Calculated properties

SrCaSi [Pnma] by DFT-r2SCAN → volume per atom 30.2 Å^3/atom [observed: volume 30.63 Å³/atom (diffraction)]
ScHgZnAl [F-43m] by PBEsol+SOC → volume per atom 17.7 Å^3/atom